Calculated properties

- CaOsCdH6 (space group F-43m): HSE06 calculated bandgap energy 4.20 eV
- orthorhombic K₃SeF (space group Pnma): r2SCAN+rVV10 calculated bandgap energy 2.99 eV
- cubic TaRuP (space group F4̄3m): r2SCAN calculated bandgap energy 0.77 eV
- orthorhombic FeTa₂MoO₈ (space group Imm2): r2SCAN+U calculated bandgap energy 0.75 eV
- bcc K, at p = 4 GPa: PBEsol calculated bandgap energy 0.00 eV [experimental value: K (Im-3m) at ambient pressure: band gap = 0 eV (a metal, no gap)]
- Mg4AsBrCl4 (space group Amm2): LDA calculated bandgap energy 2.36 eV
- tetragonal HgSnAs₂ (space group I4̄2d): HSE06 calculated bandgap energy 0.00 eV
- rhombohedral CaCN₂ (space group R3̄m), keeping the CdCN₂ lattice: PBE0@PBE calculated bandgap energy 5.80 eV
- rhombohedral MnInCl₃ (space group R3̄): r2SCAN+rVV10 calculated bandgap energy 2.66 eV
- MgO (space group Fm-3m), -1.5% biaxial strain in the (001) plane, other dimensions held: PBE calculated bandgap energy 4.99 eV [experimental value: unstrained MgO (Fm-3m): band gap = 7.77 eV]
- AsTeBr (space group C2/m): HSE06 calculated bandgap energy 0.79 eV
- CsBeAsO4 (space group Pna21): r2SCAN0 calculated bandgap energy 7.48 eV